Calculated properties

a-ZnO–HfO2 (76 mol% ZnO, 24 mol% HfO2) by r2SCAN+rVV10 (remark: a learned potential made the glass) -> density 6.675 g/cm³, Young's modulus 96.4 GPa, mean coordination of the cations 4.64, mean bond length 2.019 Å, formation energy -2.20 eV/atom
NiSi3 (P21/m, #11) by r²SCAN -> reflectance (450 nm) 62 %, reflectance (550 nm) 56 %, reflectance (633 nm) 54 %, reflectance (650 nm) 54 %
Ir2AuBe3 (P4/mmm, #123) by r²SCAN -> interband ε2 (3 eV) 13, interband ε2 (5 eV) 7.4
CsICl4 (C2/c, #15) by r2SCAN+rVV10 -> energy above hull 0.0 meV/atom, cohesive energy 2.35 eV/atom, density 3.40 g/cm³, formation energy with spin-orbit coupling -1.104 eV/atom [expt.: CsICl4 (phase not stated): density 3.374 g/cm³ (263 K)]
BaIrSiO6 (P312, #149), +6.75% shear deformation between [0001] and [11-20] by r2SCAN+rVV10 -> net magnetic moment 0.3 μB per atom
magnesium ditantalate (P42/mnm, #136) by B3LYP -> calculated band gap 4.7 eV [expt.: optical gap 4.28 eV (at an unstated temperature, from the absorption edge in transmission, on a single crystal)]
Ta2CN (001) (P4/mmm, #123) by r²SCAN (remark: on the TaN side of (001), N next to Ta, H to N and Ta) -> barrier to splitting adsorbed NH3 in r2SCAN 1.04 eV, transition-state energy for splitting NH3 in r2SCAN -0.028 eV
CsCl-type ScCu by r²SCAN -> volume 17 Å³ per atom [expt.: volume 17.26 Å³/atom (diffraction)]
Cs4RbF5 (I4/m, #87) by r2SCAN + SOC -> valence spin splitting 0.00 meV, valence spin splitting coefficient α 0.00 eV Å, conduction spin splitting 0.00 meV, conduction spin splitting coefficient α 0.00 eV Å
tetragonal HfSiO4(101) grown on tetragonal BaAl2Te4(100) by r2SCAN+rVV10 -> work of separation 0.66 J/m², shortest distance across 2.62 Å, interface dipole -1.49 eV
FePt4 (R-3m) by r²SCAN -> site moments (Fe) 3.28 μB
CoCuAl2 (110) (Fm-3m, #225), 8.2 Å thick by r2SCAN+rVV10 -> density of states within about 0.2 eV of the Fermi level 0.527 states/eV per atom
NaAgSn2Br6 (R3, #146) by r2SCAN+rVV10 shifted to the HSE06 gap -> onset of direct absorption at 1 per μm 3.16 eV, calculated onset above band gap 0.11 eV, onset of direct absorption at 10 per μm 3.43 eV, direct absorption at 589 nm 0.00 per μm, efficiency of an ideal solar cell 0.5 μm thick by direct absorption 3.0 %
CaZn7Al5 (Imm2, #44) by r²SCAN -> electrons per atom (filled shells, Zn 3d) 10, band centre from the Fermi level (filled shells, Zn 3d) -7.97 eV, electrons per atom (filled shells, Al 3p) 3.0, band centre from the Fermi level (filled shells, Al 3p) -4.24 eV
La2Sn3Bi3 (Pmmm, #47) by r2SCAN+rVV10 -> states at Fermi level with spin-orbit coupling 0.78 per eV per atom
HfTiNi4Al2 (P4/mmm) by r²SCAN -> absorption of a small sphere in water (400 to 700 nm) 13 μm²/μm³, absorption of a small sphere in water (700 to 1350 nm) 9.3 μm²/μm³
Y2Ag2GeSi (P-6m2, #187) by r²SCAN -> reflectance (450 nm) 41 %, reflectance (550 nm) 53 %, reflectance (633 nm) 60 %, reflectance (650 nm) 58 %
CsCuO2 (Cmcm, #63) by phonons at Γ and the response to a field (r2SCAN+U) -> static permittivity, as AMSET was given it 6.9, polar phonon's effective energy 20 meV
LaAuO (P4/nmm, #129) by HSE06 + SOC -> undoped Seebeck coefficient (a, 300 K) -658 μV/K, undoped Seebeck coefficient (a, 600 K) -377 μV/K, undoped Seebeck coefficient (a, 900 K) -254 μV/K, undoped Seebeck coefficient (c, 300 K) 724 μV/K, undoped Seebeck coefficient (c, 600 K) 452 μV/K, undoped Seebeck coefficient (c, 900 K) 363 μV/K
Li2BaSrAs2 (P-3m1, #164) by PBEsol -> lowest optical phonon at the zone centre (negative if imaginary) 71.77 cm⁻¹
TiPd2Ag4 (C2/m, #12) by EAM (force field) (remark: doubtful: it relaxed to a cell whose proportions differ from the given one's by over 8%) -> shear modulus (Hill average) 34.84 GPa, Young's modulus (Hill average) 95.73 GPa, Poisson's ratio (Hill average) 0.374, longitudinal speed of sound in a polycrystal 4.165 km/s, transverse speed of sound in a polycrystal 1.870 km/s, elastic Debye temperature 246.8 K
Ca2Pt3Cu (R-3m, #166) by r²SCAN -> bulk modulus 129 GPa
In5AlN4P2 (R3, #146) by PET-OMAD-S (machine-learned potential) -> volume 17 Å³ per atom
NaYRuH6 (F-43m, #216), Zr-on-Y substitution (Zr_Y), under the most favorable growth conditions for the defect by r2SCAN with HSE06 band edges -> formation energy with Fermi level in mid gap 1.37 eV
MgMnSnO4 (Imma) by r2SCAN+U -> formation energy -2.3 eV per atom
Ir2AuZn4 (Cmmm, #65) by r²SCAN -> width of hyperbolic range 0.00 eV, mean interband ε2 from 800 to 2500 nm 31
thiourea (CH4N2S) phase VI (Pnma), at 4 GPa by PET-OMat-S+D3(BJ) (machine-learned potential) -> volume 9 Å³ per atom
C13H11CuN3O6 (P-1, #2) by r2SCAN+rVV10 -> electron density of states mass 14 m_e, effective density of conduction states at 300 K 1.4e+21 per cm³, distance to the next conduction band of its spin 0.00 eV, distance to the conduction bottom of the other spin 0.64 eV, hole mass 36 m_e, hole density of states mass 9.8 m_e
Fe6SnSi (P4/mmm, #123), uniaxially strained by +1.2% along [110] by PBEsol+DMFT -> largest lasting moment of a d shell in the paramagnet 2.404 μB, largest instantaneous moment of a d shell 2.639 μB
PtRhCuAl3 (Pmm2) by vdW-DF-cx -> formation energy -0.4 eV per atom
chalcopyrite lithium indium ditelluride by phonons at Γ and the response to a field (r2SCAN+rVV10) -> static permittivity, as AMSET was given it 9.0, polar phonon's effective energy 21 meV
a-Al2O3–ZrO2–TiO2–HfO2 (52.7 mol% Al2O3, 24.4 mol% ZrO2, 15.3 mol% TiO2, 7.6 mol% HfO2) by r2SCAN+rVV10 (remark: a learned potential made the glass) -> electronic dielectric constant 3.53, static dielectric constant 13.2